DFT results

cubic Mg-Nb-Ni-Ir compound MgNbNiIr (F-43m)
functional: DFT (r2SCAN)
mean Bader charge on magnesium atoms: 1.60 e
mean Bader charge on niobium atoms: 1.26 e
mean Bader charge on nickel atoms: -0.63 e
mean Bader charge on iridium atoms: -2.24 e

orthorhombic Sr-Pt-Ga compound SrPt2Ga5 (Immm)
functional: DFT (r2SCAN)
shortest Pt–Ga distance: 2.40 angstrom
shortest Sr–Pt distance: 3.36 angstrom

Pr5Sn3 (I4/mcm)
functional: DFT (r2SCAN)
plasma energy ħω_p: 1.93 eV
root-mean-square Fermi velocity: 2.35 ×10⁵ m/s
bulk resistivity × electron mean free path: 37.7 ×10⁻¹⁶ Ω m²
minimum plasma energy ħω_p: 1.36 eV
largest intraband plasma frequency: 2.73 eV
product of bulk resistivity and mean free path (ρ_0λ) along the optimal axis: 22.1 ×10⁻¹⁶ Ω m²

orthorhombic barium magnesium bismuth antimonide (Ba2MgBiSb) (Cmc2_1), CB electrons
functional: r²SCAN+SOC
remark: The undoped crystal's own electrons and holes change the coefficient by 10 μV/K or more up to 10¹⁸ per cm³ at 900 K, and the second set's often at heavier doping and lower temperature too. Those values hang on the gap, and on giving electrons and holes the same relaxation time. r2SCAN usually makes a gap too narrow. HSE06 gives these bands a gap of 0.82 eV
Seebeck coefficient at 900 K and a carrier concentration of 1e+18 cm⁻³: -358 uV/K
Seebeck coefficient at 900 K and a carrier concentration of 1e+19 cm⁻³: -358 uV/K
Seebeck coefficient at 900 K and a carrier concentration of 1e+20 cm⁻³: -182 uV/K
Seebeck coefficient at 900 K and a carrier concentration of 1e+21 cm⁻³: -74 uV/K

rhombohedral yttrium indium telluride (YInTe3) (R3m)
functional: hybrid DFT (HSE06)
calculated smallest direct band-gap energy E_g,dir: 1.65 eV
calculated E_g (with SOC): 0.41 eV

trigonal strontium mercury neptunium bromide (SrHgNpBr6) (P312)
functional: r²SCAN+rVV10
hole effective density of states (Nv) at 300 K: 1.8e+19 per cm³
VB1–VB2 splitting in the spin channel of the VBM: 1.97 eV
energy spacing ΔE between the α- and β-spin valence-band tops: 0.10 eV

tetragonal V-Fe-Pt compound VFe2Pt3 (P4/mmm)
functional: hybrid DFT (HSE06)
electronic density of states near the Fermi level (within about 0.2 eV): 0.482 states/eV per atom
degree of spin polarisation around E_F: -17.56 %
highest spin moment of any atom: 3.473 μB

rhombohedral Mg2FeSbO6 (R3)
functional: r²SCAN+U
formation energy from the elements: -2.26 eV atom⁻¹

6H-SiC (P6_3mc), pressurized to 2.5 GPa
functional: Tersoff (force field)
mean atomic volume: 9.7 Å³ per atom
experimental value: SiC (6-layer polytype, P63mc) at ambient pressure: volume = 10.36 Å³/atom (diffraction)

monoclinic rubidium bismuth chromium oxide (RbBiCr4O14) (P2_1/c)
functional: r²SCAN shifted to the HSE06 gap
refractive index at 589 nm at 28° to the c axis: 2.25
refractive index along the b axis at 589 nm: 2.26
589 nm refractive index along an indicatrix axis inclined at 27° to a: 2.29

monoclinic thallium hafnium oxide (Tl2HfO3) (P2_1/m)
functional: r²SCAN+rVV10
mean Tl Bader volume: 26.2 Å3
mean Hf Bader volume: 10.4 Å3
mean O Bader volume: 14.3 Å3

tetragonal titanium palladium oxide (Ti3PdO) (I4/mcm)
functional: DFT (r2SCAN)
theoretical density: 6.47 g/cm³
energy relative to competing phases: 20 meV per atom
cohesive energy of the solid: 5.61 eV atom⁻¹
DOS at the Fermi level: 0.67 per eV per atom

hexagonal titanium indium gallium carbide (Ti4InGaC2) (P-6m2)
functional: DFT (r2SCAN)
mean atomic volume: 14.3 Å³ per atom

monoclinic Tl2VBr2Cl4 (C2/m)
functional: r²SCAN+U+rVV10
mean atomic volume: 26.6 Å³ per atom

cubic perovskite KTaO3
functional: hybrid DFT (HSE06)
calculated direct band gap: 4.153 eV
experimental value: smallest direct gap = 4.35 eV (single crystal, spectroscopic ellipsometry)

orthorhombic Mo-Au compound MoAu (Cmme)
functional: PET-OMAD-S (machine-learned potential)
mean atomic volume: 16.1 Å³ per atom

monoclinic B2S2O9 (C2), isolated sheet, 1-layer
functional: r²SCAN+D3(BJ)
surface ionization energy: 9.97 eV

HfZrO4 (Pc), Sc on Hf's site next to Sr on Hf's site, an ordered alloy
functional: hybrid DFT (HSE06)
E_bind (energy released on pairing) for E_F at midgap: -0.26 eV
E_bind (energy released on pairing) for E_F at the CBM: -0.26 eV
E_bind (energy released on pairing) for neutral defects: 0.71 eV

rhombohedral sodium gold fluoride (NaAuF6) (R-3)
functional: hybrid DFT (HSE06)
calculated band gap: 4.54 eV

tetragonal Cu2HgGeS4 (001) with a fcc Ni (100) overlayer
functional: r²SCAN+rVV10
shortest distance across the interface: 2.16 angstrom
interface dipole: 0.22 eV

monoclinic C19H15ClN4O (Cc)
functional: r²SCAN+rVV10
mean atomic volume: 10.1 Å³ per atom

tetragonal Ca4AsS2Cl (I4/mmm)
functional: DFT (PBEsol)
calculated direct band gap: 1.253 eV

Ba2Pd6AuGe (C2/m)
functional: DFT (r2SCAN)
absorption cross section per unit volume of a small sphere in water from 400 to 700 nm: 17 μm²/μm³
absorption cross section per unit volume of a small sphere in water from 700 to 1350 nm: 5.4 μm²/μm³

orthorhombic potassium gadolinium zinc sulfide (KGdZnS3) (Cmcm)
functional: r²SCAN+rVV10 shifted to the HSE06 gap
n (E ∥ a, λ = 589 nm): 2.34
refractive index along the b axis at 589 nm: 2.21
refractive index at 589 nm for light polarized along c: 2.34

tetragonal Y-Zn-Ga compound YZn4Ga3 (P4/mmm)
functional: DFT (r2SCAN)
mean atomic volume: 17.6 Å³ per atom

monoclinic sodium lanthanum tungsten oxide (NaLa2WO6) (P2_1/c)
functional: r²SCAN+U
effective hole mass parallel to b: 32 mₑ
m* of holes at 5° from the normal to (100): 33 mₑ

antifluorite Mg2Si (110) with a rock-salt MgO (100) overlayer
functional: r²SCAN+rVV10
W_sep: 0.505 J m⁻²
shortest distance across the interface: 2.08 angstrom
interface dipole: -1.32 eV

tetragonal La2CuAgAs2O2 (P-4m2)
functional: DFT (r2SCAN)
La-5d N(E_F) per eV per La atom: 0.13
La-4f N(E_F) per eV per La atom: 0.056
Cu-3d N(E_F) per eV per Cu atom: 0.44
Ag-4d N(E_F) per eV per Ag atom: 0.30
As-4s N(E_F) per eV per As atom: 0.018
As-4p N(E_F) per eV per As atom: 1.22

tetragonal SrRhGeN (P4/nmm), (1 0 0) surface plane, terminated by SrRhGeN over SrRhGeN
functional: DFT (r2SCAN)
work function φ: 3.49 eV

tetragonal V-Co-Ni compound V3CoNi4 (I4/mmm)
functional: r²SCAN+SOC
spin part of the magnetisation: 0.30 T

tetragonal Sc-Pd-Co compound ScPd2Co (P4/mmm)
functional: PBEsol+SOC
electronic density of states near the Fermi level (within about 0.2 eV): 1.023 states/eV per atom
highest spin moment of any atom: 1.516 μB
maximum absolute local orbital moment: 0.132 μB

orthorhombic rubidium silver oxide (Rb3Ag2O4) (Cmcm)
functional: DFT (r2SCAN)
convex hull distance ΔE_hull: 0.0 meV per atom
cohesive energy of the solid: 3.04 eV atom⁻¹
theoretical density: 4.81 g/cm³